Computed values

PBEsol+DMFT predicts that Mn3RuIn4Sn4 (space group P4) has a max. long-lived d moment (PM state) of 3.023 μB and a largest instantaneous d-electron local moment of 3.278 μB.

HSE06 gives the (11-1) surface of Mg3PtO2(BO3)2 (space group C2/m) (ending in O over 2 O, from the bulk band edges) an E_vac − E_VBM of 7.7 eV.

r2SCAN predicts that La2IrGe3 (space group P6/mmm) has an EFG Vzz (Ge) of 7.66 ×10²¹ V/m², a Ge quadrupolar coupling constant CQ (absolute value) of 36.3 MHz and a highest ν_NQR(Ge) of 6.05 MHz.

r2SCAN gives Mg2As2O5 (space group P-1) a C45 of -3.5 GPa, a C46 of -0.8 GPa and a C56 of -5.9 GPa.

r2SCAN predicts that Co2Ni3Ag7Al4Ge2 (space group P4/mmm) has a mass density of 8.40 g/cm^3, an energy relative to competing phases of 65 meV per atom, an E_coh of 3.88 eV per atom and a N(EF) of 0.32 per eV per atom.

HSE06 predicts that a random alloy of Cu2Zn0.917Mg0.083SiSe4 (space group Pmn21) has a computed band gap including spin-orbit coupling of 1.68 eV and a computed bowing parameter b of the energy gap of 0.17 eV.

r2SCAN gives MgNi6Si4 (space group P-6m2) an EFG Vzz (Mg) of -0.58 ×10²¹ V/m², a Mg-site field-gradient asymmetry parameter of 0.00, a Mg quadrupolar coupling constant CQ (absolute value) of 2.78 MHz and a highest ν_NQR(Mg) of 0.835 MHz.

r2SCAN gives Hf5NiSn3 (space group P6_3/mcm) a wavelength at the reflectance minimum of 610 nm and a reflectivity at the dip of 45 %.

PET-OMat-S (machine-learned potential) gives BaSrNi2S6 (space group P-3m1) (2 + 2 superlattice) a heat of formation of -0.9 eV per atom.

As measured, LiInSe2 (Pna21) has a band gap of 2.83 eV (300 K, UV-vis-NIR transmission). HSE06 gives chalcopyrite lithium indium selenide a computed smallest direct band-gap energy Eg,dir of 2.61 eV.

LDA predicts that Nb6Cr2Sn (space group Imm2) (-3% biaxial strain in the (001) plane) has a computed Eg of 0.0 eV.

r2SCAN gives Y2NiAs (space group Amm2) a volume per atom of 21 Å3/atom.